Simulation summary

| formula | space group | system | method | result | expt. |
|---|---|---|---|---|---|
| Cs2H2SSe | P42/m | - | r²SCAN+rVV10 | self-trapping energy of the hole polaron 0.51 eV; hole polaron level above the VBM 1.70 eV | - |
| As2Hf3P2Zr | P3m1 | - | r2SCAN meta-GGA | K_0 142 GPa | - |
| IrNiP | F-43m | (110) surface plane, no spin | r2SCAN meta-GGA | surface energy per unit area 1.62 J/m^2 | - |
| Ga2Se2Te | I41md | - | r2SCAN meta-GGA | V/N 29.2 Å³ per atom | volume 28.26 Å³/atom (diffraction) |
| Ba2MgAu4In3 | P-4m2 | - | r2SCAN meta-GGA | reflectivity at 450 nm 61 %; reflectivity at 550 nm 66 %; reflectivity at 633 nm 63 %; reflectivity at 650 nm 64 % | - |
| B2 CoGa | Pm-3m | - | r2SCAN meta-GGA | Drude plasma energy ħΩ_p 4.61 eV; root mean square (RMS) electron velocity on the Fermi surface 5.49 ×10⁵ m/s; ρ_0λ product 13.4 ×10⁻¹⁶ Ω m² | - |
| Cl2CuK | I-42d | - | PBEsol+D3(BJ) | calculated lowest direct bandgap 1.056 eV | - |
| BRh2 | Pnma | - | r2SCAN meta-GGA | avg. Bader vol. (Rh) 13.9 Å^3; avg. Bader vol. (B) 6.7 Å^3 | - |
| Au2SiY | Cmcm | - | r2SCAN meta-GGA | DOS(E_F) (with SOC) 0.35 per eV per atom | - |
| lithium hexahydridoplatinate(IV) | Fm-3m | interstitial H (H_{i}) | r²SCAN with HSE06 band edges | number of singly occupied orbitals in the +1 charge state 0.00; number of singly occupied orbitals in the 0 charge state 1; number of singly occupied orbitals in the -1 charge state 0.00 | - |
| Br4ClIn5 | R-3m | - | r²SCAN+rVV10 | avg. Bader vol. (In) 31.1 Å^3; avg. Bader vol. (Br) 38.9 Å^3; avg. Bader vol. (Cl) 32.2 Å^3 | - |
| FIr3Li4 | P63/mmc | - | r²SCAN+rVV10 | ΔE_f -0.93 eV per atom | - |
| Ca5Sn2Sb | I4/mcm | - | r2SCAN meta-GGA | shear modulus 28.0 GPa; E-modulus 67.1 GPa; transverse contraction ratio 0.20; volumetric mass density 3.72 g/cm3; bulk modulus B 36.2 GPa; universal anisotropy 0.35 | - |
| Co4PdTi5 | P4/mmm | - | r2SCAN meta-GGA | shear modulus 63.8 GPa; E-modulus 169 GPa; transverse contraction ratio 0.32; volumetric mass density 6.99 g/cm3; bulk modulus B 156 GPa; universal anisotropy 0.54 | - |
| Zn (0001) on top of Li-ended LiAlO2 (101) | - | - | r²SCAN+rVV10 with HSE06 band edges | Schottky barrier Φ_n 2.40 eV | - |
| AlGaIn2O6 | P-6m2 | at 10 GPa | r2SCAN meta-GGA | relative volume change -4.374 % | - |
| Re2Ta | I4/mmm | (103) surface plane | r2SCAN meta-GGA | surface energy per unit area 2.99 J/m^2 | - |
| RbScGeS3 | P21/m | - | r²SCAN+rVV10 | Rb-site V_zz -5.28 ×10²¹ V/m²; quadrupole asymmetry parameter for rubidium 0.51; magnitude of e²qQ/h at the Rb site 17.0 MHz; highest Rb NQR frequency 8.88 MHz; Sc-site V_zz 0.24 ×10²¹ V/m²; quadrupole asymmetry parameter for scandium 0.92 | - |
| AlBa2Pt | R3m | - | r2SCAN meta-GGA | K_0 15 GPa | - |
| Mn5Cr3O16 | Cm | - | r²SCAN+U shifted to the HSE06 gap | n(589 nm) at 32° from c 2.63; index of refraction at 589 nm along a principal axis tilted 32° from a 2.83; index of refraction for b-polarized light (589 nm) 2.89 | - |
| La2PtSi | P21/m | - | r2SCAN meta-GGA | volume-normalized absorption cross section of a small nanosphere in water (400–700 nm) 18 μm²/μm³; volume-normalized absorption cross section of a small nanosphere in water (700–1350 nm) 6.5 μm²/μm³ | - |
| Cu3NbRu3Ta | P4mm | - | r2SCAN meta-GGA | wavenumber of the lowest-lying optical phonon at the Brillouin zone centre (negative if imaginary) 98.29 cm^-1 | - |
| C10H11N3O3 | Cc | - | HSE06 hybrid DFT | calculated smallest direct band-gap energy E_g,dir 3.22 eV; calculated SOC-corrected band gap 3.22 eV | - |
| Ca4InSi | C2/c | - | r2SCAN meta-GGA | 5s-projected electron count per In site in the occupied bands 1.6; indium 5s band centre (filled states only, Fermi level at zero) -5.07 eV; 5p-projected electron count per In site in the occupied bands 3.8; indium 5p band centre (filled states only, Fermi level at zero) -0.86 eV; 3p-projected electron count per Si site in the occupied bands 4.0; silicon 3p band centre (filled states only, Fermi level at zero) -1.67 eV | - |